When Pa3Cs2O8 (No. 12) is calculated with HSE06, the largest magnitude of the magnetisation integrated over one Pa-centred atomic sphere is 0.64 Bohr magnetons.
When cubic Laves phase Al2Tm is calculated with r2SCAN, the D(E_F) is 0.61 per eV per atom.
We ran HSE06 on a S-on-Ge antisite (SGe) in K3Ge(OH)S3·H2O (No. 2) and found that its E(2+/0) - E_VBM is 1.66 eV, its E_CBM - E(2+/0) is 2.62 eV, its E(0/2−) - E_VBM is 2.94 eV and its E_CBM - E(0/2−) is 1.34 eV.
We ran r²SCAN with HSE06 band edges on interstitial Cl in monoclinic ZrO2 (P21/c) (in the growth that favours it most) (remark: further charges may be stable) and found that its E_form (E_F at midgap) is 4.71 eV.
We ran WC on SnAuPd2 (No. 123) and found that its E_f is -0.36 eV atom⁻¹.
When electrons in K4Na2TeO6 (P21/c) is calculated with HSE06+SOC, the Seebeck coefficient (1e+18 cm⁻³ doping, 600 K) is -479 uV/K, the Seebeck coefficient (1e+19 cm⁻³ doping, 600 K) is -284 uV/K and the Seebeck coefficient (1e+20 cm⁻³ doping, 600 K) is -114 uV/K.
When 3R-WSe2 is calculated with r²SCAN and r²SCAN+rVV10, the optical dielectric constant is 11.7, the lattice contribution to the permittivity ε_latt is 0.12, the optical refractive index is 3.42, the linear birefringence is 1.280, the reflectance R (hν < E_g) is 0.300 and the electronic dipole polarizability is 11.6 Å³ per formula unit. When WSe2 (P63/mmc) is measured, the refractive index is 4.5. When WSe2 (layered, uniaxial, P63/mmc) is measured, the size of the birefringence is 1.34 (at 1550 nm, optically negative, spectroscopic ellipsometry).
When amorphous (In2O3)0.555(Ga2O3)0.264(SnO2)0.182 is calculated with r²SCAN+rVV10 (remark: a learned potential made the glass), the average Z*(Ga) is 2.97 e, the average Z*(In) is 3.27 e, the average Z*(O) is -2.09 e and the average Z*(Sn) is 3.89 e.
When PdRhLaAs2 (No. 129) is calculated with r2SCAN, the magnetization M is 0.00 μB per atom.
We ran HSE06 on VHf2Se4Te2 (No. 156) (using the Hf2SnSe4Te2 cell parameters) and found that its theoretical E_gap is 0.00 eV.
When Rh4YLa6 (No. 1) is calculated with r2SCAN, the ω_p is 1.74 eV, the root-mean-square Fermi velocity is 1.99 ×10⁵ m/s, the ρ·λ is 34.6 ×10⁻¹⁶ Ω m², the minimum plasma energy ħω_p is 1.58 eV, the largest principal plasma frequency is 1.92 eV and the product of bulk resistivity and mean free path (ρ_0λ) along the optimal axis is 29.5 ×10⁻¹⁶ Ω m².
We ran Boltzmann equation in r²SCAN+rVV10 on Cd2Sn2Sb3P (C2) (remark: without scattering by electrons) and found that its κ_ph anisotropy ratio (max/min, 300 K, r2SCAN-BTE) is 1.04, its lowest directional κ_L at 300 K (r2SCAN, phonon BTE) is 4.32 W/(m·K) and its r2SCAN BTE lattice thermal conductivity at 300 K, averaged over x, y and z is 4.39 W/(m·K).
We ran rSCAN on NaAlSiS4 (I-4) (remark: doubtful) and found that its hole effective mass (harmonic mean over directions) is 1.721 m0.
When LaSCl (No. 129) is calculated with HSE06, the theoretical E_gap is 1.88 eV.
We ran SCAN+rVV10 on CsSnS3 (P-1) (remark: doubtful: it includes the strain energy of another functional's geometry) and found that its E_f is -0.89 eV atom⁻¹.
When Zr3As2P (No. 164) is calculated with r2SCAN, the mean ε2 over 800–2500 nm (interband only, no Drude term) is 24.
When SnCuIrZr (No. 216) is calculated with r²SCAN+SOC, the SOC-induced valence-band spin splitting is 8 meV, the conduction-band spin splitting Δ_c is 0.00 meV and the spin-splitting coefficient α for conduction electrons is 0.07 eV Å.
We ran r2SCAN on the (10-11) surface of Sc4PtAg2In (R-3m) (ending in Sc over Ag, Sc and Pt) and found that its work function φ is 3.42 eV.
We ran r2SCAN on Mn2Y2GeSiC (No. 8) and found that its bulk modulus K is 97 GPa.
When a native Bi interstitial (Bi_i) in Bi2Se3O9 (No. 14) (optimal growth conditions for forming the defect) is calculated with r²SCAN with HSE06 band edges (remark: further charges may be stable), the formation energy (charge +3, Fermi level at VBM) is -4.08 eV, the formation energy (charge +2, Fermi level at VBM) is -1.21 eV, the formation energy (charge +1, Fermi level at VBM) is 1.10 eV, the formation energy (charge 0, Fermi level at VBM) is 4.19 eV, the formation energy (charge -1, Fermi level at VBM) is 6.55 eV and the formation energy (charge -2, Fermi level at VBM) is 10.22 eV.
When LaBO3 (Pnma) is calculated with r2SCAN, the average volume per atom is 12.4 A^3/atom. Experimentally, it has a volume of 12.39 Å³/atom (296 K, diffraction).
When InSr (No. 221) is calculated with r2SCAN, the magnetization M is 0.00 μB per atom.
When OsTlCsCl6 (No. 5) is calculated with r²SCAN+rVV10, the Os-projected spin moment magnitude from a calculation with spin-orbit coupling is 1.04 Bohr magnetons.
We ran BEEF-vdW on ZrZn2Ga (P4/mmm) and found that its theoretical E_gap is 0.00 eV.